Simulation summary

r2SCAN predicts that Cu3Co12Fe2La2 (R3m) has a density of 8.39 g/cm³, a cohesive energy of 4.51 eV/atom and a states at Fermi level of 0.597 per eV per atom.
r2SCAN gives ThCm2O5 (R-3m) a computed band gap of 3.38 eV.
PBE gives rock salt lead monotelluride a shear modulus (Hill average) of 23.78 GPa, a Young's modulus (Hill average) of 59.22 GPa, an elastic constant C11 of 104.1 GPa, an elastic constant C12 of 6.05 GPa, an elastic constant C44 of 13.98 GPa and a Poisson's ratio (Hill average) of 0.245. Experiment gives it a shear modulus of 22 GPa (cubic, 293 K, polycrystal average from single-crystal data), a Young's modulus of 54.1 GPa (rock salt, ultrasonic sound velocity), a C11 of 107.5 GPa (single crystal), a C12 of 7 GPa (single crystal, 300 K), a C44 of 13.43 GPa (single crystal, 303.2 K) and a Poisson's ratio of 0.28 (300 K, ultrasonic pulse-echo).
SevenNet-0 (machine-learned potential) predicts that In2AlN2P (I-4m2) (remark: doubtful: it relaxed to a cell whose proportions differ from the given one's by over 8%) has a volume of 16.8 Å³ per atom.
r2SCAN gives SrMgSb2 (P4/nmm) a computed band gap of 0.00 eV.
r2SCAN+rVV10 predicts that Mn3NaO6 (Cmcm) has a density of 3.93 g/cm³, an energy above competing phases of 41 meV/atom and a cohesive energy of 4.95 eV/atom.
diffusion Monte Carlo on cohesion (with LDA's fixed nodes) gives TeSeO4 (P21) a cohesive energy by diffusion Monte Carlo of 3.39 eV per atom.
PBEsol gives C54 titanium disilicide (under uniaxial strain of -0.75% in the [010] direction) a lattice constant a of 4.761 Å, a lattice constant b of 8.116 Å, a lattice constant c of 8.509 Å, a density of 4.204 g/cm³, a mean distance to the nearest neighbour of 2.523 Å and a shortest distance from Si to its first shell of neighbours of 2.516 Å. Experimentally, TiSi2 (Fddd) has a = 4.8, b = 8.27, c = 8.55 Å (quoted from Rosenkranz and Frommeyer, on the paper's own axes). Experimentally, unstrained TiSi2 (Fddd) has a density of 4.13 g/cm³ (pycnometry).
HSE06 predicts that the CuPt-ordered In2AsSb(11-20) surface (d_slab = 8.9 Å) has a surface ionization energy of 5.08 eV.
r2SCAN predicts that Ti5Hf7Sb4As2 (Immm) has a net moment of 0.00 μB per atom.
PBEsol, with HSE06's band energies predicts that KCs2Sb (F-43m) (carriers: electrons) has an electron mobility from full matrix elements, along the best axis of 180 cm²/(V s), a weighted electron mobility, the mobility times the density-of-states mass to the power 3/2 of 14 cm²/(V s), a momentum relaxation time of electrons of 20 fs, a size of the Seebeck coefficient with 10¹⁸ electrons per cm³, by that model of 290 μV/K, an acoustic phonons' share of the electrons' resistance, to the nearest 5% of 5 % and an electrons' density-of-states mass on HSE06's bands of 0.18 mₑ.
DD-r2SCANH with spin-orbit coupling gives vacancy-ordered double perovskite HfRb2Br6 a computed band gap of 5.48 eV.
PBE+D3(BJ) predicts that δ-HAlO2 (Pmn21) (+1.5% (001) biaxial strain) has an energy relative to the unstrained cell of 3.973 meV/atom and a mean in-plane stress, positive in tension of 5.730 GPa.
PBEsol gives half-Heusler magnesium silver antimonide (at 3 GPa) a volume of 21.7 Å³ per atom. Experiment gives MgAgSb (I-4c2) at ambient pressure a volume of 22.27 Å³/atom (diffraction).
LDA predicts that ScPd3 (Pm-3m) (on the lattice of TiPd3) (remark: without LO-TO splitting) has a top optical phonon of 256 cm⁻¹.
r2SCAN predicts that SnCaRb2F6 (Fm-3m) has a net moment of 0.00 μB per atom.
HSEsol gives NaSr4O4F (I4/m) a net moment of 0.00 μB per atom.
r2SCAN predicts that MgKAs (P4/nmm) has an energy of formation of -0.85 eV per atom.
phonons alone in r2SCAN, at 300 K gives NiAs-type TiSb (P63/mmc) a mean free path of electrons at 300 K in r2SCAN of 5.2 nm.
PBE predicts that AlGa2InO6 (Cm) has a shortest distance from Al to its first shell of neighbours of 1.839 Å and a longest distance from Al to its first shell of neighbours of 1.849 Å.
PBEsol predicts that Mg2Ag2BiSb (P-4m2) has a volume of 23.4 Å³ per atom.
GW (G0W0@PBE) predicts that cubic KSF has a computed band gap of 11.96 eV. Experiment gives it an optical gap of 9.6 eV (powder, 7.3 K, exciton peak in synchrotron VUV luminescence excitation spectrum).
r2SCAN+D4 predicts that Ac2SeS2 (P-3m1) has an energy of formation of -2.49 eV per atom.
LAK predicts that hexagonal niobium diboride (at 4 GPa) has a density of states within about 0.2 eV of the Fermi level of 0.333 states/eV per atom and a mean Fermi velocity of 8.575 10⁵ m/s.
r2SCAN+rVV10 predicts that IrAsSe (P213) has a computed band gap of 1.58 eV.
PBEsol gives Al3AsSb2 (P3m1) a volume of 27.1 Å³ per atom.
r2SCAN+rVV10 gives NaBC (P-6m2) a volume of 9.4 Å³ per atom.
PBEsol gives otavite (cadmium(II) carbonate) (R-3c) (under uniaxial strain of +0.75% in the [0001] direction) a volume of 11.5 Å³ per atom. Experiment gives unstrained CdCO3 (R-3c) a volume of 11.39 Å³/atom (diffraction).
r2SCAN+D4 predicts that PCl4 (P1) has a computed least direct gap of 2.60 eV.
PBEsol gives the (10-11) surface of Ca2P (R-3m) (3.5 Å film) a mean distance to the nearest neighbour of 2.708 Å, a distance between the film's outermost nuclei of 0.951 Å and a shortest distance between two atoms of 2.708 Å.
PBE gives the Sn2HgAu9(100) surface (C2) (d_slab = 4.4 Å) a surface energy of 0.61 J/m².
r2SCAN+rVV10 gives CsSnS3 (P-1) a lowest optical vibration of 46 cm⁻¹, a highest vibration at Γ, with the longitudinal shift of 470 cm⁻¹ and a frequency of Cs in step with its own copies of 60 cm⁻¹.